Computed values

Q: What does r2SCAN+U give for ZnWO$_3$ (C2/m)?
A: The volume is 11.9 Å³ per atom.

Task: estimate the DFT-HSE06 result for Nb$_2$Ag (I4/mmm).
Answer: volume 17.7 Å³ per atom

Task: estimate the DFT-r2SCAN result for Hf$_2$Ga$_3$Al$_3$ (Pmmm).
Answer: volume 16.7 Å³ per atom

Task: estimate the DFT-r2SCAN result for LaRh3GaB (Cmcm).
Answer: volume 17.1 Å³ per atom

Q: What does r2SCAN+rVV10 give for BaCdOTe (P63mc)?
A: The volume is 27.8 Å³ per atom.

Task: estimate the DFT-r2SCAN result for In$_5$Sn$_6$ (C2/m).
Answer: volume 27.9 Å³ per atom

Task: estimate the r2SCAN-L result for ReAlSi (P4/nmm).
Answer: volume 13.5 Å³ per atom

Task: estimate the DFT-r2SCAN result for Sc$_2$PdAu (Fm$\bar{3}$m).
Answer: volume 18.6 Å³ per atom

Q: What does DFT-r2SCAN give for Sr$_2$IrPtGa$_4$ (Amm2)?
A: The volume is 21.6 Å³ per atom.

In experiments on FeSe2 (Pnnm), the volume is 16.48 Å³/atom (50 K, diffraction).
Task: estimate the vdW-DF-cx result for marcasite-type iron diselenide.
Answer: volume 16.2 Å³ per atom

Task: estimate the DFT-r2SCAN result for Hf2TiP2 (P4/mbm).
Answer: volume 16.2 Å³ per atom

Q: What does DFT-r2SCAN give for Ca$_2$CuGa$_3$ (Pmm2)?
A: The volume is 21.0 Å³ per atom.

Q: What does r2SCAN+rVV10 give for CsTiPo$_2$ (C2/c)?
A: The volume is 42.7 Å³ per atom.

Q: What does r2SCAN+rVV10 give for PaOTe (P4/nmm)?
A: The volume is 21.8 Å³ per atom.

Task: estimate the rev-vdW-DF2 result for As$_8$Te$_3$ (R$\bar{3}$m) (at 2 GPa).
Answer: volume 23.5 Å³ per atom

Q: What does DFT-r2SCAN give for Mg$_2$Zn$_3$Ga$_8$ (C2/m)?
A: The volume is 18.4 Å³ per atom.

Task: estimate the optB88-vdW result for Cu2GeO3 (Cc).
Answer: volume 12.8 Å³ per atom

Experimentally, BaHgS2 (Pmc21) has a volume of 27.86 Å³/atom (296 K, diffraction).
Q: What does DFT-r2SCAN give for BaHgS2 (Pmc21)?
A: The volume is 28.4 Å³ per atom.

Q: What does PET-OMAD-S (machine-learned potential) give for Pb3CdSTe3 (Amm2)?
A: The volume is 31.6 Å³ per atom.

Task: estimate the DFT-r2SCAN result for Sr$_3$ScInSb$_4$ (Cc).
Answer: volume 35.2 Å³ per atom

Q: What does DFT-r2SCAN give for LaYO3 (C2)?
A: The volume is 16.6 Å³ per atom.

Q: What does DFT-r2SCAN give for Bi$_6$TeO$_{12}$ (R$\bar{3}$)?
A: The volume is 15.6 Å³ per atom.

Measurements on Sr2MnO4 (I4/mmm) find a volume of 12.80 Å³/atom (diffraction).
Task: estimate the DFT-r2SCAN result for Ruddlesden-Popper Sr$_2$MnO$_4$.
Answer: volume 12.8 Å³ per atom

In experiments on CaAgAs (P-62m), the volume is 21.32 Å³/atom (diffraction).
Task: estimate the DFT-r2SCAN result for CaAgAs (P$\bar{6}$2m).
Answer: volume 21.4 Å³ per atom

Task: estimate the DFT (LDA) result for YSH (P6$_3$/mmc) (+2% equibiaxial strain in (11$\bar{2}$0)).
Answer: volume 14.6 Å³ per atom

Q: What does DFT-r2SCAN give for Y$_4$Ru$_2$Au (R$\bar{3}$m)?
A: The volume is 23.0 Å³ per atom.

Task: estimate the r2SCAN+rVV10 result for Mn3AsPo2 (I4/mmm).
Answer: volume 28.1 Å³ per atom

Task: estimate the DFT-r2SCAN result for WNb$_2$Ge$_2$Si$_4$ (C2/m) (ε_[001] = +3%, uniaxial).
Answer: volume 15.0 Å³ per atom

Experimentally, LuPd3B (Pm-3m) has a volume of 13.68 Å³/atom (diffraction).
Q: What does DFT-r2SCAN give for LuPd3B (Pm-3m)?
A: The volume is 15.4 Å³ per atom.

Task: estimate the DFT-HSE06 result for Sc$_3$PtCu$_2$ (P4/mmm).
Answer: volume 17.5 Å³ per atom

Task: estimate the DFT-r2SCAN result for Mg$_2$VN$_3$ (P$\bar{1}$).
Answer: volume 9.7 Å³ per atom

Q: What does r2SCAN+rVV10 give for KNaAg2Se2 (P-3m1)?
A: The volume is 23.7 Å³ per atom.